Simulation summary

## trigonal NiTa2O6 (P321)
r2SCAN+U results
remark: the magnetic order is undecided
net magnetic moment μ: 0.1 μB/atom

## rhombohedral Sc2SnTe (R3m)
revTPSS results
V/N: 25 Å³ per atom

## trigonal SrAl2C2 (0001) (P-3m1)
r2SCAN results
surface energy γ: 1.3 J m⁻²

## cubic Cu2MoO4 (Fd-3m), free carriers (electrons)
HSE06+SOC results
absolute Seebeck coefficient S(T = 900 K) at doping level N = 1e+18 cm⁻³: -851 μV/K
absolute Seebeck coefficient S(T = 900 K) at doping level N = 1e+19 cm⁻³: -653 μV/K
absolute Seebeck coefficient S(T = 900 K) at doping level N = 1e+20 cm⁻³: -455 μV/K
absolute Seebeck coefficient S(T = 900 K) at doping level N = 1e+21 cm⁻³: -259 μV/K

## rhombohedral SrY(BO3)2 (R-3)
r2SCAN results
Curie point Tc: 62 K

## Mg3AgZn2 (P4/mmm)
r2SCAN results
electric field gradient Vzz at Ag: 0.31 ×10²¹ V/m²
EFG asymmetry parameter η at the Ag site: 0.00
electric field gradient Vzz at Zn: -0.49 ×10²¹ V/m²
EFG asymmetry parameter η at the Zn site: 0.00
absolute value of the nuclear quadrupole coupling constant of zinc: 1.46 MHz
highest nuclear quadrupole resonance frequency of zinc: 0.437 MHz

## YRu3B2 (P6/mmm)
r2SCAN results
crystallographic density Dx: 8.76 g/cm^3
energy above the lowest-energy combination of other phases: 9 meV atom⁻¹
cohesive energy per atom: 6.40 eV/atom
DOS at EF: 0.60 per eV per atom

## orthorhombic CoPSe (Pbca), free carriers (electrons)
r2SCAN+SOC results
remark: The undoped crystal's own electrons and holes change the coefficient by 10 μV/K or more up to 10¹⁹ per cm³ at 900 K, and the second set's often at heavier doping and lower temperature too. Those values hang on the gap, and on giving electrons and holes the same relaxation time. r2SCAN usually makes a gap too narrow
absolute Seebeck coefficient S(T = 900 K) at doping level N = 1e+18 cm⁻³: -165 μV/K
absolute Seebeck coefficient S(T = 900 K) at doping level N = 1e+19 cm⁻³: -525 μV/K
absolute Seebeck coefficient S(T = 900 K) at doping level N = 1e+20 cm⁻³: -368 μV/K
absolute Seebeck coefficient S(T = 900 K) at doping level N = 1e+21 cm⁻³: -193 μV/K

## monoclinic Mn2RhSe4 (Cm), at 300 K
r2SCAN results
phonon frequency at 50% of cumulative κ_lat (grain size 100 nm): 53 cm-1
phonon frequency at 90% of cumulative κ_lat (grain size 100 nm): 110 cm-1

## rhombohedral BaMgIn2 (R-3m)
r2SCAN results
ρλ product along the least favorable axis: 28.7 ×10⁻¹⁶ Ω m²

## monoclinic CdSn5O6 (Pm), 2D sheet, 1 layer
rev-vdW-DF2 results
cleavage energy Ecl: 0.4 J m⁻²

## antiperovskite Sr3PbO (Pm-3m), free holes
r2SCAN+SOC results
remark: The undoped crystal's own electrons and holes change the coefficient by 10 μV/K or more up to 10¹⁹ per cm³ at 300 K, up to 10¹⁹ at 600 K and up to 10²⁰ at 900 K, and the second set's often at heavier doping and lower temperature too. Those values hang on the gap, and on giving electrons and holes the same relaxation time. r2SCAN usually makes a gap too narrow. HSE06 gives these bands a gap of 0.02 eV
maximum S²σ/τ at 300 K: 5.2 ×10¹⁰ W/(m K² s)
maximum S²σ/τ at 600 K: 9.9 ×10¹⁰ W/(m K² s)
maximum S²σ/τ at 900 K: 15 ×10¹⁰ W/(m K² s)

## tetragonal UCuAs2 (P4/nmm), +1.5% biaxial strain in the (001) plane, other dimensions held
HSE06 results
D(E) averaged from about 0.2 eV below to about 0.2 eV above EF: 0.268 states/eV per atom
spin polarization near the Fermi level: 37.26 %

## chalcopyrite CdGeP2 (I-42d)
r2SCAN's bands fitted to HSE06's (with spin-orbit coupling) results
HSE06+SOC band gap of the bands used: 1.68 eV

## rhombohedral Y2CuAl3 (R-3m), spin-orbit: if heavy
r2SCAN results
logarithmic moment ω_log of the Eliashberg spectral function at the r2SCAN level, after any spin-orbit correction: 18.5 meV
clean-limit London penetration depth (r2SCAN, with any spin-orbit correction): 50 nm
intrinsic coherence length ξ0 (r²SCAN, SOC-corrected where applicable): 2813 nm
λep⟨(ħω)²⟩ in r²SCAN, including any correction for spin–orbit coupling: 177 meV²

## monoclinic Cu2AuO3 (P2/m)
r2SCAN results
V/N: 12 Å³ per atom

## NiAs-type TiS, -3.6% uniaxial strain along [1-100]
LDA results
min. optical phonon freq. at Γ (imag. as negative): 260.1 cm-1

## half-Heusler VRuSb (F-43m), at 600 K
r2SCAN results
lattice thermal conductivity: 7.8 W/(m K)
monoisotopic lattice thermal conductivity: 7.9 W/(m K)
κL at 100 nm grain size: 5.5 W/(m K)
phonon thermal diffusivity Dph: 3.5 mm²/s
heat capacity at constant volume (Cv): 2.25 MJ/(m³ K)
specific-heat-weighted anharmonic phonon linewidth in percent of frequency: 1.3

## NaCl-type GaTe
r2SCAN results
V/N: 25 Å³ per atom
experiment: GaTe (C2/m): volume = 29.94 Å³/atom (diffraction)

## monoclinic C4H17B11 (P21/m)
r2SCAN+rVV10 results
occupation n_2p per C atom: 3.2
occupied C 2p band centre relative to the VBM: -4.63 eV
occupation n_1s per H atom: 0.8
occupied H 1s band centre relative to the VBM: -2.97 eV
occupation n_2p per B atom: 2.4
occupied B 2p band centre relative to the VBM: -2.99 eV

## monoclinic Na4Ti5O12 (C2/m), free holes
r2SCAN+SOC results
maximum S²σ/τ at 300 K: 12 ×10¹⁰ W/(m K² s)

## tetragonal VNi5Ga4 (P4/mmm)
r2SCAN results
calculated bandgap: 0.0 eV

## Ba6Sr5CaMg4 (C2/m), +1% biaxial strain in the (010) plane
r2SCAN results
a: 8.581 Å
b lattice parameter: 21.74 Å
unit-cell parameter c: 8.581 Å
crystallographic density Dx: 2.904 g/cm^3
mean nearest-neighbour distance: 3.820 Å
shortest bond length from Mg to its first coordination sphere: 3.643 Å

## MnAlO(PO4) (P21/c)
r2SCAN+U results
Curie–Weiss temperature: -16 K